Simulation summary

At the DFT-PBEsol level, palladium gold gallium antimonide (PdAuGaSb) in P3m1, trigonal shows a ρλ perpendicular to the c-axis of 11.73 10⁻¹⁶ Ω m² and a ρλ along the c-axis of 14.02 10⁻¹⁶ Ω m².

At the DFT-HSE06 level, ordered ZrI$_{0.5}$Br$_{1.5}$ in R3, rhombohedral shows a calculated direct band gap of 0.78 eV.

At the DFT-PBEsol level, the (111) surface of GdPt3 in Pm-3m (11.8 Å film) shows a surface energy γ of 1.76 J/m².

According to DFT-r2SCAN, YNi2Si2 in I4/mmm has a magnetic moment of 0.00 Bohr magnetons per atom.

According to r²SCAN+rVV10, potassium gold tin sulfide (KAuSnS$_{4}$) in P$\bar{1}$, triclinic has an E$_{f}$ of -0.53 eV/atom.

At the PET-OMAD-S (machine-learned potential) level, rock-salt BaSe in Fm$\bar{3}$m, cubic shows a κ$_{l}$,avg (300 K) of 5.969 W m-1 K-1 and an isotopically pure lattice thermal conductivity κ$_{pure}$ at room temperature, averaged over x, y and z of 6.062 W m-1 K-1.

At the PBE+D3 level, zinc-blende ZnSe in F$\bar{4}$3m, cubic (under biaxial strain of -0.8% in the (001) plane) shows a mean atomic volume of 22.5 Å^3/atom. In the lab, unstrained ZnSe (F-43m) shows a volume of 22.76 Å³/atom (diffraction).

At the PBEsol level, InP: InP with 2 C and 2 O added, and 1 In and 1 P removed, in charge state −2, structure e4e832 shows a net change in energy since the start of -2.08 eV.

At the MACE-MPA-0 (machine-learned potential) level, TiSiC$_{2}$ in P3m1, trigonal (under uniaxial strain of +2% in the [1$\bar{1}$00] direction) shows a mean atomic volume of 11.7 Å^3/atom.

According to Boltzmann equation in r²SCAN, yttrium cobalt oxide (YCo$_{3}$O$_{6}$) in C2/m, monoclinic (temperature: 300) has a r2SCAN BTE lattice thermal conductivity at room temperature, averaged over x, y and z of 31.33 W m-1 K-1, a lattice thermal conductivity along the least conductive direction at room temperature (r2SCAN) of 14.81 W m-1 K-1, a lattice thermal conductivity anisotropy κ$_{max}$/κ$_{min}$ at room temperature (r2SCAN) of 3.0, a mean relative phonon linewidth at room temperature (r2SCAN) of 0.5 % and an off-diagonal share of the lattice thermal conductivity at room temperature from r2SCAN Boltzmann transport of 1 %.

At the DFT-r2SCAN level, intermetallic Er$_{3}$Pt$_{2}$ in R$\bar{3}$, rhombohedral (remark: 4f moments left out) shows a magnetic moment of 0.00 Bohr magnetons per atom.

According to DFT-r2SCAN, Th$_{2}$N$_{2}$Se in P$\bar{3}$m1, trigonal has a density ρ of 9.32 g cm⁻³, a ΔE vs. competing phases of -305 meV atom⁻¹ and an E$_{coh}$ of 7.00 eV/atom. In the lab, it shows a density of 9.43 g/cm³ (Ce2O2S type, X-ray density, X-ray diffraction).

At the MACE-MPA-0 (machine-learned potential) level, WMoCSi in P3m1, trigonal shows a mean atomic volume of 12.5 Å^3/atom.

At the r²SCAN+rVV10 level, RbSiH3 in P21/m shows a calculated electronic band gap of 2.17 eV.

At the GW (G0W0@PBE) level, rock-salt LiCl in Fm-3m shows a calculated electronic band gap of 9.16 eV. Experimentally, it has a band gap of 9.5 eV (approximate, exciton absorption not clearly separated, optical absorption).

At the DFT (LDA) level, KRbPb2O3 in R-3m shows a hole conductivity effective mass (directional harmonic mean) of 0.255 m₀.

According to r²SCAN+rVV10, zinc aluminum sulfide (ZnAl$_{2}$S$_{4}$) in Pc, monoclinic has a magnetic moment of 0.00 Bohr magnetons per atom.

At the DFT-r2SCAN level, sodium thallium arsenide (Na$_{2}$TlAs) in Fm$\bar{3}$m, cubic (remark: without LO-TO splitting) shows a highest-frequency Γ mode without LO–TO splitting of 174 cm^-1.

At the DFT-PBEsol level, IrPtAl2 in P4/mmm shows a calculated electronic band gap of 0.00 eV.

According to DFT-PBEsol, calcium copper silicide (CaCu$_{2}$Si$_{2}$) in I4/mmm, tetragonal has a D(E) averaged from about 0.2 eV below to about 0.2 eV above E$_{F}$ of 0.302 states/eV per atom, a Voigt–Reuss–Hill shear modulus of 58.19 GPa, a Hill-averaged Young's modulus of 146.8 GPa, an elastic stiffness c11 of 188.6 GPa, an elastic stiffness c12 of 30.74 GPa and an elastic stiffness c13 of 75.57 GPa.

According to DFT (LDA), zinc-blende AlP in F$\bar{4}$3m, cubic (+1.6% equibiaxial strain in (110), other strain components zero) has a lowest optical-branch frequency at the BZ center (negative for an imaginary mode) of 424.9 cm^-1.

At the DFT-r2SCAN level, LaB$_{2}$C$_{4}$ in Pm, monoclinic shows a mean atomic volume of 11.4 Å^3/atom.

According to r²SCAN+rVV10, NOI in C2/m has a calculated direct band gap of 1.14 eV.

At the a learned potential, harmonic, on a structure that the potential relaxed and DFT didn't level, TiGeSb in P4/nmm shows a wavenumber of the lowest-lying q = 0 optical phonon computed with an ML potential (negative for an unstable mode) of 102 cm^-1, a highest zone-centre mode wavenumber from an ML force field neglecting LO/TO splitting of 270 cm^-1, a MLIP-predicted frequency of the softest cell-doubling mode (negative for an unstable mode) of 66 cm^-1, a largest imaginary phonon frequency from a machine-learning potential (given as negative, 0 if none) of 0 cm^-1, a highest phonon frequency from a machine-learned interatomic potential of 273 cm^-1 and a mean phonon frequency ⟨ω⟩ (MLIP) of 174 cm^-1.